Calculated properties

## InCu4Gd (#216)
r2SCAN results
log moment slope with log volume: 0.03
hydrostatic bulk modulus: 113 GPa

## CaSn2Se3 (Immm), +0.75% shear strain between [001] and [010]
HSE06 results
remark: doubtful: the cell may not be fully relaxed
lowest optical phonon at the zone centre (negative if imaginary): -41.05 cm⁻¹

## wurtzite aluminum nitride (#186), aluminum-site beryllium adjacent to aluminum-site boron
r2SCAN results
transition level above valence band (0/-1): 0.98 eV

## FeCdLi2Cl6 (#1)
r²SCAN+U results
volume: 21 Å³ per atom

## Mn5Sr6O15 (#155)
r2SCAN results
mean field temperature: 518 K
Curie Weiss temperature: -522 K
slowest magnon speed: 3.8 km/s

## NaInTe2 (I-42d)
HSE06 results
volume: 39 Å³ per atom
experiment: NaInTe2 (I4/mcm): volume 31.53 Å³/atom (diffraction)

## TaWB2 (Pmc21)
r2SCAN results
reflectance (450 nm): 48 %
reflectance (550 nm): 50 %
reflectance (633 nm): 55 %
reflectance (650 nm): 58 %

## Ir7Sc4Si6 (#229)
r2SCAN results
unscreened plasma energy of free electrons: 2.67 eV
sunlight absorbed by an opaque piece: 55 %
daylight through a 10 nm film: 20 %
mean interband ε2 from 800 to 2500 nm: 9.2

## A15 AuNb3, (110) biaxial strain, ε∥ = +1%, ε⊥ = 0
HSE06 results
lowest optical phonon at the zone centre (negative if imaginary): 67.07 cm⁻¹

## rock-salt TaC (Fm-3m), dilute Ti solute on Ta's site
r2SCAN results
remark: with a chemical potential of -1.38 eV for the replaced atom
heat of solution from its element: -2.44 eV

## amorphous Al2O3–SiO2 (40.8 mol% Al2O3, 59.2 mol% SiO2)
r²SCAN+rVV10 results
remark: a learned potential made the glass
density: 2.76 g/cm³

## Sr2Ca3Cr2O7 (Immm)
HSE06 results
calculated least direct gap: 2.64 eV

## SiSbTe3 (#11)
SCAN results
remark: doubtful: it includes the strain energy of another functional's geometry
energy of formation: 0.0 eV per atom

## Mo3NaSe3 (#176)
the study of doping limits (r²SCAN+rVV10, against HSE06's band edges) results
p-type doping limit above the valence-band top: -1.68 eV
n-type doping limit below the conduction-band bottom: -0.18 eV

## CeLiRbCl6 (#163)
r²SCAN+rVV10 results
energy of formation: -2.3 eV per atom

## Al2BeGd2CaSi2O12 (#142)
r2SCAN results
bulk modulus: 177 GPa